{"compound": "rhombohedral RhGaO₃", "space_group": "R3̄", "method": "HSE06", "computed lowest direct bandgap [eV]": 3.39}
{"compound": "monoclinic Hg₂BO₃", "space_group": "C2/m", "method": "HSE06", "computed lowest direct bandgap [eV]": 3.51}
{"compound": "ilmenite sodium antimonate", "space_group": "R3̄", "experiment": "band gap 3.6 eV (ilmenite)", "method": "r²SCAN", "computed lowest direct bandgap [eV]": 3.78}
{"compound": "rhombohedral Pt₂CsS₃", "space_group": "R3̄m", "method": "HSE06", "computed lowest direct bandgap [eV]": 2.20}
{"compound": "rhombohedral Mg₄KSb₃", "space_group": "R3̄m", "method": "GGA-PBE", "computed lowest direct bandgap [eV]": 0.70}
{"compound": "monoclinic Sr₂SiS₄", "space_group": "P2₁", "experiment": "Sr2SiS4 (monoclinic P21/m): band gap 4.35 eV (powder, diffuse reflectance)", "method": "HSE06", "computed lowest direct bandgap [eV]": 4.30}
{"compound": "hexagonal ZIS (ZnIn₂S₄)", "space_group": "P6₃mc", "experiment": "band gap 2.4 eV (hexagonal, powder, UV-vis diffuse reflectance)", "method": "HSE06", "computed lowest direct bandgap [eV]": 1.08}
{"compound": "rhombohedral CdLi₄P₂", "space_group": "R3m", "method": "HSE06", "computed lowest direct bandgap [eV]": 1.82}
{"compound": "AgBi2AuSe4", "space_group": "C2/c", "method": "HSE06", "computed lowest direct bandgap [eV]": 1.48}
{"compound": "orthorhombic VPbO₃Cl", "space_group": "Pnma", "experiment": "band gap 2.25 eV (powder, diffuse reflectance)", "method": "r2SCAN+rVV10", "computed lowest direct bandgap [eV]": 2.39}
{"compound": "tetragonal calcium metasilicate (CaSiO₃)", "space_group": "I4/mcm", "method": "GGA-PBE", "computed lowest direct bandgap [eV]": 3.74}
{"compound": "orthorhombic Au₂SrGeSe₄", "space_group": "I222", "method": "HSE06", "computed lowest direct bandgap [eV]": 1.14}